DFT results

## PrSrCsBr₆ in P3̄1c
DFT-HSE06 results
remark: 4f levels left out
computed minimum direct energy gap: 5.66 eV

## Pu₂BaCl₈ in P1̄
DFT-HSE06 results
computed minimum direct energy gap: 3.40 eV

## alpha-P₃N₅ in C2/c
GW (G₀W₀@r²SCAN) results
computed minimum direct energy gap: 6.23 eV
quasiparticle residue at the top of the valence band: 0.80
Z(CBM): 0.83

## r-BN in R3m
DFT-HSE06 results
computed minimum direct energy gap: 6.11 eV
computed E_g^SOC: 5.40 eV
experimental value: optical gap = 5.95 eV (3-layer polytype, 8 K, micro-photoluminescence); BN (hexagonal (h-BN), P63/mmc): smallest direct gap = 6.45 eV (film, doped, 300 K, photocurrent excitation spectroscopy)

## SrGaTaO5 in C2/c
DFT-HSE06 results
computed minimum direct energy gap: 5.32 eV
computed E_g^SOC: 5.22 eV
computed minimum direct band gap with spin-orbit coupling: 5.29 eV

## Pb₃PoO₄Br₂ in Amm2
DFT-r2SCAN results
computed minimum direct energy gap: 2.47 eV
computed E_g^SOC: 1.80 eV

## Sn₄SrSe₆ in P1
DFT-HSE06 results
computed minimum direct energy gap: 1.60 eV
computed E_g^SOC: 1.35 eV
computed minimum direct band gap with spin-orbit coupling: 1.56 eV

## Mo₆Zn₃Rb₂O₁₆ in P3̄m1
DFT-HSE06 results
computed minimum direct energy gap: 2.82 eV